First-principles data

With r2SCAN+rVV10, we obtain for monoclinic CaSb2F12 (C2) a nearest-neighbour bond length d(Sb–F) of 1.85 Å and a nearest-neighbour bond length d(Ca–F) of 2.26 Å.

With PBEsol, we obtain for the (010) surface of Cr5NiS8 (P-1) (10.3 Å film) (remark: not the ground state; doubtful) an E_surf of 1.25 J/m2.

With r2SCAN+rVV10, we obtain for LaMg2 (100) grown on Ba3In2O6 (001) a minimum interfacial distance of 1.90 Å and an interface dipole of 0.749 eV.

Calculations on orthorhombic AlLaO3 (Imma) with r2SCAN yield a 2p orbital population per O atom (occupied states) of 5.0 and an occupied O 2p band center relative to the valence band maximum of -2.15 eV.

Calculations on AgMnV2O7 (C2) with r2SCAN+U yield a K0 of 85 GPa.

Calculations on Ca8CuGa2 (C2/m) with r2SCAN yield an unscreened plasma frequency of 1.80 eV, a Fermi velocity vF (rms) of 2.42 ×10⁵ m/s, a ρ0λ product of 41.4 ×10⁻¹⁶ Ω m², an ωp,min of 1.47 eV, a ħω_p (max) of 2.01 eV and an electrical resistivity times electron mean free path (ρ·λ) for transport along the best axis of 35.5 ×10⁻¹⁶ Ω m².

With PBEsol, we obtain for luzonite Cu3AsS4 a lowest optical-branch frequency at the BZ center (negative for an imaginary mode) of 77.30 cm⁻¹, an average κL at 300 K of 6.594 W/(m K), a lattice contribution to the thermal conductivity normal to the c axis at 300 K of 6.875 W/(m K), a c-axis lattice thermal conductivity at 300 K of 6.031 W/(m K) and a mean κ_lat of the monoisotopic crystal at T = 300 K of 6.655 W/(m K). In experiments on Cu3AsS4 (Pmn21), the thermal conductivity is 3.02 W/(m K) (300 K). In experiments on Cu3AsS4 (enargite, Pmn21), the thermal conductivity is 3.02 W/(m K). In experiments on Cu3AsS4 (phase not stated), the thermal conductivity is 3.01 W/(m K) (298 K).

Calculations on tetragonal Al4PdIr3La2 (P-4m2) with r2SCAN yield an unscreened Drude ħω_p of 3.84 eV, a minimum unscreened ħω_p over polarizations of 3.09 eV, a lowest plasmon energy of 14.58 eV, a solar absorptivity of the opaque material of 41 %, a T_lum (film thickness 10 nm) of 25 % and a width of the energy range where the principal components of Re ε differ in sign of 0.00 eV.

With r2SCAN+U, we obtain for triclinic TiNiO3 (P1) a me* of 12.00 m₀.

Calculations on interstitial selenium in orthorhombic Cd4Se3S (Pmn21) (under the most favorable growth conditions for the defect) with r2SCAN+rVV10 with HSE06 band edges yield an energy of defect formation with the Fermi level at the gap centre of 1.40 eV.

With r2SCAN, we obtain for cubic InAuZr (F-43m) a me* of 0.41 m₀.

Calculations on a lithium-on-zinc substitution in tetragonal ZnCdGe2P4 (I-4) with HSE06 yield a charge-state transition level (0/-) referenced to the VBM of 0.03 eV and a charge-state transition level (0/-) under the CBM of 1.82 eV.

With r2SCAN+rVV10, we obtain for orthorhombic Li3At2Cl (Imm2) an electron effective mass mn* (density of states) of 0.32 m₀, a CB effective density of states at 300 K of 4.6e+18 cm^-3, a ΔE to next CB of 1.53 eV, a hole effective mass of 0.91 m₀, a mh* (DOS) of 1.6 m₀ and a 300 K effective density of valence-band states NV of 5e+19 cm^-3.

With r2SCAN+rVV10 with HSE06 band edges, we obtain for R-3c Al2O3(0001) on Cmm2 V2MoO8(010) an Ev(Al2O3) - Ev(V2MoO8) of 0.658 eV and an Ec(Al2O3) - Ec(V2MoO8) of 6.91 eV.

With r2SCAN+U, we obtain for orthorhombic LaTiO3 (Pnma) a mean La Bader volume of 17.6 Å3, a mean Ti Bader volume of 7.8 Å3 and a mean O Bader volume of 12.6 Å3.

Calculations on orthorhombic InKSe (Cmcm) with r2SCAN+rVV10 yield a mh* along c of 0.039 m₀, a hole effective mass along [010] of 1.3 m₀ and a hole effective mass along the a axis of 2.8 m₀.